Calculations on Na4WSe4S [P212121] with r²SCAN yield a formation energy per atom of -1.0 eV atom⁻¹.
With SCAN, we obtain for PbTiAs2O8 [C2/m] (remark: doubtful: it includes the strain energy of another functional's geometry) a formation energy per atom of -1.9 eV atom⁻¹.
With r²SCAN, we obtain for a random alloy of AgCuZnSiS4 [Pc] a formation energy per atom of -0.6 eV atom⁻¹.
With r²SCAN, we obtain for Pd6Ag3Te [P2/m] a formation energy per atom of -0.1 eV atom⁻¹.
Calculations on eta-AuSn4 [Ccce] with HSE (remark: doubtful: it includes the strain energy of another functional's geometry) yield a formation energy per atom of 0.0 eV atom⁻¹. Measurements on AuSn4 (Aea2) find a formation enthalpy of -39.5 kJ/mol, or -0.0819 eV per atom (by solution calorimetry).
Calculations on Li3CeBi2 [P-3m1] with r²SCAN yield a formation energy per atom of -0.8 eV atom⁻¹.
With r2SCAN+rVV10, we obtain for Cu9Ge7Mo4Te20 [P-1] (no spin) a formation energy per atom of -0.1 eV atom⁻¹.
Calculations on PdIn [P63/mmc] with HSE yield a formation energy per atom of -0.6 eV atom⁻¹. As measured, PdIn (Pm-3m) has a formation enthalpy of -122.8 kJ/mol (powder, 320 K, liquid-tin solution calorimetry).
With vdW-DF2, we obtain for AlGaS2 [Cm] (remark: doubtful: it includes the strain energy of another functional's geometry) a formation energy per atom of -1.0 eV atom⁻¹.
Calculations on Au3Zn4 [R-3m] with r²SCAN yield a formation energy per atom of -0.2 eV atom⁻¹.
Calculations on FeN [Pmmn] with r²SCAN yield a formation energy per atom of -0.1 eV atom⁻¹.
With r²SCAN, we obtain for LaMgIr [Pnma] a formation energy per atom of -0.7 eV atom⁻¹.
With DFT-LDA, we obtain for Ni3CuSn3 [Cm] (remark: doubtful: it includes the strain energy of another functional's geometry) a formation energy per atom of -0.2 eV atom⁻¹.
With PET-OMat-S (machine-learned potential), we obtain for Zn2CdC3N6 [C2/m] a formation energy per atom of 0.0 eV atom⁻¹.
Calculations on arsenopyrite-type FeSbS with r2SCAN+rVV10 yield a formation energy per atom of -0.3 eV atom⁻¹.
With GGA-PBEsol, we obtain for GaS [Pnnm] a formation energy per atom of -0.6 eV atom⁻¹. In the lab, GaS (P63/mmc) shows a formation enthalpy of -50 kcal/mol (298 K).
With r²SCAN, we obtain for Sr4CaRu3O12 [Im-3m] a formation energy per atom of -2.2 eV atom⁻¹.
With B3LYP, we obtain for EuIn2As2 [P63/mmc] a formation energy per atom of -0.8 eV atom⁻¹.
With r²SCAN, we obtain for alpha-Na2S2 a formation energy per atom of -1.0 eV atom⁻¹. Experiment gives it a formation enthalpy of -201.3 kJ/mol for NaS (298 K).
Calculations on C10H4F2O2S [Pnma] with r2SCAN+D3(BJ) yield a formation energy per atom of -0.3 eV atom⁻¹.
Calculations on infinite-layer SrFeO2 [P4/mmm] with r2SCAN+U yield a formation energy per atom of -2.3 eV atom⁻¹.
Calculations on C12H15ClN4O8 [P-1] with r2SCAN+rVV10 yield a formation energy per atom of -0.2 eV atom⁻¹.
Calculations on Ta3Nb2Al6 [Cmmm] with PET-OMAD-S (machine-learned potential) yield a formation energy per atom of -0.2 eV atom⁻¹.
Calculations on LaMg4In2 [P42/mnm] with r²SCAN yield a formation energy per atom of -0.3 eV atom⁻¹.
Calculations on MoI2 [Cmce] with B3LYP (remark: it relaxed far from the starting structure) yield a formation energy per atom of -0.5 eV atom⁻¹. Experiment gives it a formation enthalpy of -105 kJ/mol.
With GGA-PBEsol, we obtain for Au2CdGeS4 [I-42m] a formation energy per atom of -0.2 eV atom⁻¹.
Calculations on FeAu [P4/mmm] with r²SCAN yield a formation energy per atom of 0.1 eV atom⁻¹.
Calculations on Ta6Ru6AsTe23 [Cm] with r²SCAN yield a formation energy per atom of -0.4 eV atom⁻¹.
Calculations on Ti6CrFe5 [Immm] with r²SCAN yield a formation energy per atom of -0.2 eV atom⁻¹.
Calculations on TiCoNi [P-3m1] with r²SCAN yield a formation energy per atom of -0.2 eV atom⁻¹.
With GGA-PBE, we obtain for Pr3Ga3Ge2O10S3 [P-62c] a formation energy per atom of -2.1 eV atom⁻¹.
Calculations on Ti6VTe2 [P-62m] with r²SCAN yield a formation energy per atom of -0.3 eV atom⁻¹.